Simulation summary

ScAsO3 in C2/c, monoclinic by r2SCAN → root mean square displacement (RMSD) of Sc along the crystallographic a axis at 298 K 0.076 Å, RMS atomic displacement (Sc, b axis, 298 K) 0.082 Å, Sc c-axis RMS displacement at 298 K 0.071 Å, root mean square displacement (RMSD) of As along the crystallographic a axis at 298 K 0.082 Å, RMS atomic displacement (As, b axis, 298 K) 0.074 Å, As c-axis RMS displacement at 298 K 0.079 Å
Ag2FeGaO4 in P-3m1, at 300 K by r²SCAN+U → size of cubic forces relative to harmonic forces in per cent for classical thermal motion 17, four-phonon percentage of the total scattering rate of heat-carrying phonons 14, percentage of lattice thermal conductivity from wave-like tunnelling 1
Pm-3m NiAl(111) on Pnma Pt2Ge3(100) by r²SCAN+rVV10 → W_sep 3.54 J m-2, minimum interfacial distance 2.37 Å, ΔΦ (film relative to the substrate) -0.16 eV
YMgAuO3 in Cm, monoclinic by r2SCAN → ΔE_f -2.54 eV per atom
LiFeMo2O8 in P-1, triclinic by r²SCAN+U → elastic constant C11 147 GPa, elastic constant C12 53.6 GPa, elastic constant C13 29.9 GPa, elastic constant C22 140 GPa, elastic constant C23 51.3 GPa, elastic constant C33 55.2 GPa
La3MoAs5 in P4bm, tetragonal by r²SCAN+rVV10 → net spin moment 0.00 Bohr magnetons per atom
Y2TiPt3Al4 in P-4m2, tetragonal by r2SCAN → real permittivity ε′ at 633 nm -5.5, ε_2 at 633 nm 17
SrSbS3 in C2/m by r²SCAN+rVV10 → conduction-band density-of-states effective mass 1.1 m₀, conduction-band effective DOS at 300 K 2.9e+19 cm⁻³, energy of the next conduction band above the lowest one 0.46 eV, m_h* 0.20 m₀, hole density-of-states effective mass 1.2 m₀, N_v at 300 K 3.3e+19 cm⁻³
CsAgCl2 in Cmcm, orthorhombic, substitutional vanadium impurity at the Ag site by HSE06 → (2+/+) charge transition level above the VBM 0.77 eV, (2+/+) charge transition level below the CBM 3.02 eV, (+/0) charge transition level above the VBM 3.26 eV, donor ionization energy (+/0) 0.54 eV
rhombohedral LaAlO3(0001) with a PdTe2(0001) overlayer by r²SCAN+rVV10 (remark: this method failed a lab check: work of separation) → W_sep 0.35 J m-2
calcium monotelluride (CaTe) in P63/mmc, hexagonal by r2SCAN → ρ 4.24 g cm⁻³, energy relative to competing phases 40 meV/atom, cohesive energy (E_coh) 4.06 eV per atom; vs lab value: CaTe (B1, Fm-3m): density = 4.33 g/cm³; CaTe (Fm-3m): cohesive energy = 662 kJ/mol (heats of formation)
MgZn3F8 in Cm, monoclinic, p-type carriers by r²SCAN with spin–orbit coupling → Seebeck coefficient (1e+18 cm⁻³ doping, 900 K) 799 μV K⁻¹, Seebeck coefficient (1e+19 cm⁻³ doping, 900 K) 600 μV K⁻¹, Seebeck coefficient (1e+20 cm⁻³ doping, 900 K) 402 μV K⁻¹, Seebeck coefficient (1e+21 cm⁻³ doping, 900 K) 205 μV K⁻¹
Al3GaSb2Bi2 in Fmm2, orthorhombic, ε = -3% along [010], all other strain components zero by PBEsol (remark: without LO-TO splitting) → highest phonon wavenumber at q = 0 (without LO–TO splitting) 326 cm⁻¹
C6H6CdN4O4 in P-1, electrons by r²SCAN with spin–orbit coupling (remark: The electrons are so heavy that they may hop rather than move in bands, which the calculation assumes) → Seebeck coefficient (1e+18 cm⁻³ doping, 900 K) -762 μV K⁻¹, Seebeck coefficient (1e+19 cm⁻³ doping, 900 K) -564 μV K⁻¹, Seebeck coefficient (1e+20 cm⁻³ doping, 900 K) -365 μV K⁻¹, Seebeck coefficient (1e+21 cm⁻³ doping, 900 K) -167 μV K⁻¹
Li6AsP in P-6m2, hexagonal by LDA → calculated band gap E_g 0.48 eV
AgGeNbO5 in C2/c, monoclinic, (100) surface plane, terminated by O over O and AgGeNbO, from the bulk band edges by HSE06 → CBM depth below vacuum 3.39 eV
BiHg3Se4Br in P63mc by r²SCAN+rVV10 → V/N 28.3 Å³ per atom
hexagonal dysprosium trihydroxide in P63/m, hexagonal by r2SCAN → V/N 8.5 Å³ per atom; vs lab value: volume = 8.74 Å³/atom (diffraction)
CsSnSe3 in P-1, triclinic by r²SCAN+rVV10 shifted to the HSE06 gap → calculated absorption edge offset above E_g 0.36 eV, optical absorption edge at 10 μm⁻¹ (direct transitions only) 2.71 eV, direct absorption coefficient at 589 nm 0.00 per μm, limiting efficiency of a 0.5-micrometre-thick solar cell based on the direct absorption spectrum 14.3 %
RbCaLaBr6 in P-31c, trigonal by r²SCAN+rVV10 → conduction-band density-of-states effective mass 44 m₀, conduction-band effective DOS at 300 K 7.3e+21 cm⁻³, energy of the next conduction band above the lowest one 0.00 eV, m_h* 4.9 m₀, hole density-of-states effective mass 11 m₀, N_v at 300 K 9.2e+20 cm⁻³
SiGe (Ge content 93.75%)/Zn0.3125Mg0.6875S0.875Te0.125 heterostructure, coherently strained to (110)-oriented Ge by HSE06 with spin–orbit coupling (remark: this method failed a lab check: barrier for electrons) → CBO (second layer − the first layer) 0.293 eV
TaV5Cr6 in Cmmm, orthorhombic by r2SCAN → D(E_F) with spin-orbit interaction 0.90 per eV per atom, spin-orbit-corrected cohesive energy E_coh 4.25 eV per atom
Hf2Cr3Mn in R-3m, rhombohedral, [11-20] axis strained uniaxially by +3.6% by r2SCAN → minimum optical phonon frequency ω_min at the Γ point (imaginary modes negative) 152.2 cm⁻¹
Sr9Pb3Ir8O36 in R3 by r2SCAN → incompressibility 33 GPa